DFT results

CsCl-type CaPd, compare: elements
functional: DFT-PBE
V_atom (PBE): 22.13 Å^3/atom
GGA-PBE formation energy E_form: -0.664 eV per atom

CaPb₃Se₄ (space group Pm-3m), compare: mixture
functional: DFT-PBE
V_atom (PBE): 29.26 Å^3/atom
GGA-PBE formation energy E_form: -0.922 eV per atom

PbLuO₂F (space group Pnma), compare: mixture
functional: DFT-PBE
V_atom (PBE): 17.15 Å^3/atom
GGA-PBE formation energy E_form: -2.675 eV per atom

Pb₂LuNbO₆ (space group R3), compare: mixture
functional: DFT-PBE
V_atom (PBE): 14.75 Å^3/atom
GGA-PBE formation energy E_form: -2.284 eV per atom

MnO2 (space group P2/m), compare: structure
functional: DFT-PBE
V_atom (PBE): 10.50 Å^3/atom
GGA-PBE formation energy E_form: -1.647 eV per atom
max. atomic moment μ_max (PBE): 2.51 μB
measured: MnO2 (P42/mnm): volume = 9.21 Å³/atom (diffraction); MnO2 (phase not stated): formation enthalpy = -520 kJ/mol (298 K)

Pt₂C₂O₂Cl₃ (space group Cm), compare: mixture
functional: DFT-PBE
V_atom (PBE): 25.38 Å^3/atom
GGA-PBE formation energy E_form: -0.568 eV per atom

CrOCl (space group Pmmn), compare: mixture
functional: DFT-PBE
V_atom (PBE): 18.30 Å^3/atom
GGA-PBE formation energy E_form: -1.600 eV per atom
max. atomic moment μ_max (PBE): 2.42 μB
measured: formation enthalpy = -566.47 kJ/mol (298 K)

KNbF₆ (space group P-31c), compare: structure
functional: DFT-PBE
V_atom (PBE): 24.52 Å^3/atom
GGA-PBE formation energy E_form: -3.184 eV per atom
measured: KNbF6 (P-4c2): volume = 16.85 Å³/atom (diffraction)